DFT results

With DFT (r2SCAN), we obtain for Ca3Ir3Mg (Cmcm) a volume per atom of 22.2 Å³ per atom. Calculations on gamma-N4Si3 (uniaxially strained by +0.8% along [001]) with DFT (r2SCAN) yield a volume per atom of 8.3 Å³ per atom. In the lab, unstrained N4Si3 (P63/m) shows a volume of 10.39 Å³/atom (200 K, diffraction). With DFT (r2SCAN), we obtain for MgZr4In5 (P4/mmm) a volume per atom of 22.0 Å³ per atom. Calculations on AlCdF7Sr (C2/c) with DFT (r2SCAN) yield a volume per atom of 12.5 Å³ per atom. With DFT (r2SCAN), we obtain for AlAs6Ga4In3Sb2 (Cm) a volume per atom of 26.4 Å³ per atom. With DFT (r2SCAN), we obtain for B2Fe5Ni3Y2 (P6mm) a volume per atom of 12.9 Å³ per atom. Calculations on NiSn3Y (I4mm) with DFT (r2SCAN) yield a volume per atom of 23.3 Å³ per atom. With hybrid DFT (HSE06), we obtain for AlCuSTe (I212121) a volume per atom of 22.9 Å³ per atom. With hybrid DFT (HSE06), we obtain for BaCO3 (R32) a volume per atom of 17.0 Å³ per atom. In the lab, BaCO3 (Pnma) shows a volume of 15.22 Å³/atom (diffraction). Calculations on Sc4RhIr3 (I4/mmm) with DFT (r2SCAN) yield a volume per atom of 16.6 Å³ per atom. With DFT (r2SCAN), we obtain for Ba6Cd2In (Fmmm) a volume per atom of 47.7 Å³ per atom. With DFT (r2SCAN), we obtain for B2Na2O7U (C2/c) a volume per atom of 12.4 Å³ per atom.